Simulation summary

We ran r2SCAN+rVV10 on the (001) surface plane of AuSn3Se2 (I4/mmm) (Se termination above Sn) and found that its specific surface energy is 0.38 J m-2. We ran r2SCAN+U on CoFeCrO4 (Imma) and found that its √⟨u²⟩ per Cartesian component for Co at 298 K is 0.066 Å, its √⟨u²⟩ per Cartesian component for Fe at 298 K is 0.062 Å, its √⟨u²⟩ per Cartesian component for Cr at 298 K is 0.057 Å and its √⟨u²⟩ per Cartesian component for O at 298 K is 0.070 Å. We ran DFT (r2SCAN) on CaIrAl (Pbcm) and found that its shear modulus of elasticity is 35.5 GPa, its elastic modulus is 93.5 GPa, its Poisson's ratio (μ) is 0.32, its density ρ is 7.10 g/cc, its hydrostatic bulk modulus is 84.2 GPa and its A^U is 0.85. We ran HSE06 + spin-orbit coupling on conduction electrons in Cu2ZnSiSeS3 (Cm) and found that its highest power factor normalised by the relaxation time at 300 K with a Seebeck coefficient of magnitude no less than 100 microvolts per K is 1.9 ×10¹⁰ W/(m K² s) and its highest power factor normalised by the relaxation time at 600 K with a Seebeck coefficient of magnitude no less than 100 microvolts per K is 6.3 ×10¹⁰ W/(m K² s). When Sr3TiRuO7 (I4mm) is calculated with r2SCAN+U (remark: the magnetic order is undecided), the net magnetic moment μ is 0.17 μB/atom. We ran r2SCAN+U on Co3Cr(PO4)4 (Pm) and found that its n(O 2p) per atom summed over filled states is 5.0 and its oxygen 2p band centre (filled states only, valence band top at zero) is -3.59 eV. We ran DFT (r2SCAN) on the (112) surface plane of Nb2Fe2CoSi (Cmcm) and found that its specific surface energy is 2.75 J m-2. When Al4InNAs4 (Imm2) is calculated with DFT (r2SCAN), the average volume per atom is 20.9 A^3/atom. When α-Li2IrO3 (C2/m) is calculated with AM05, the isotropic shear modulus is 59.8 GPa, the polycrystalline elastic modulus E is 154 GPa, the polycrystalline Poisson's ratio ν is 0.292, the single-crystal elastic constant C11 is 234 GPa, the single-crystal elastic constant C12 is 92.3 GPa and the single-crystal elastic constant C13 is 75.8 GPa. We ran BEEF-vdW on CsGdZnTe3 (Cmcm) and found that its formation enthalpy is -1.15 eV/atom. When SbAgSe2 (R-3m) is calculated with hybrid DFT (HSE06), the calculated band gap is 0.28 eV. In the lab, SbAgSe2 (Fm-3m) shows a band gap of 0.58 eV (298 K). We ran hybrid DFT (HSE06) on Fr2AgAlCl6 (Fm-3m) and found that its calculated band gap is 3.74 eV. We ran r2SCAN+U+rVV10 on MnSn2(BO3)2 (C2/m) (at 300 K) and found that its median mean free path of heat-carrying phonons is 25 nm, its median velocity of the phonons responsible for heat conduction is 2.0 km s⁻¹ and its median heat-carrier lifetime is 12 ps. When BaPdAgGe2 (I-4m2) is calculated with DFT (r2SCAN), the Re ε_r at 633 nm wavelength is -1.7 and the ε_2 at 633 nm is 11. When Ba2LaIn2Sb4 (C2/m) is calculated with r2SCAN+rVV10, the ρλ along the worst axis is 109 ×10⁻¹⁶ Ω m². We ran HSE06 + spin-orbit coupling on Ba2SiP2 (P21/c) and found that its thermoelectric power of the undoped crystal at 600 K is -253 μV K⁻¹ and its thermoelectric power of the undoped crystal at 900 K is -230 μV K⁻¹. We ran MS0 on LaLuV2O8 (I-4m2) (with the lattice vectors of LuInV2O8) and found that its calculated band gap is 3.26 eV. We ran B3LYP+SOC on In2Ga2PSbAs2 (Pm) and found that its calculated band gap is 0.48 eV. We ran DFT (r2SCAN) on MgTa2O6 (P321) and found that its shear modulus of elasticity is 114 GPa, its elastic modulus is 289 GPa, its Poisson's ratio (μ) is 0.27, its density ρ is 8.09 g/cc, its hydrostatic bulk modulus is 208 GPa and its A^U is 0.17. In the lab, MgTa2O6 (P42/mnm) shows a bulk modulus of 205.8 GPa (powder, high-pressure synchrotron X-ray diffraction). We ran DFT (r2SCAN) on UPdSn (P6_3/mmc) and found that its shear modulus of elasticity is 53.7 GPa, its elastic modulus is 139 GPa, its Poisson's ratio (μ) is 0.29, its density ρ is 12.3 g/cc, its hydrostatic bulk modulus is 109 GPa and its A^U is 0.07. When Y2Rh2Al (C2/c) is calculated with DFT (r2SCAN), the orbital-resolved DOS at E_F for Y 4d (eV⁻¹ per Y atom) is 0.50, the orbital-resolved DOS at E_F for Rh 4d (eV⁻¹ per Rh atom) is 0.31 and the orbital-resolved DOS at E_F for Al 3p (eV⁻¹ per Al atom) is 0.51. When Li2HgCl4 (Cmmm) is calculated with r2SCAN+rVV10, the formation enthalpy is -1.54 eV/atom. When Cd2SnS4 (I-4) is calculated with r2SCAN+rVV10, the calculated smallest same-k valence-to-conduction gap with SOC is 1.76 eV. When LaNiIr2 (R-3m) is calculated with DFT (r2SCAN), the orbital-resolved DOS at E_F for La 5d (eV⁻¹ per La atom) is 0.20, the orbital-resolved DOS at E_F for La 4f (eV⁻¹ per La atom) is 0.049, the orbital-resolved DOS at E_F for Ni 3d (eV⁻¹ per Ni atom) is 0.59 and the orbital-resolved DOS at E_F for Ir 5d (eV⁻¹ per Ir atom) is 0.78.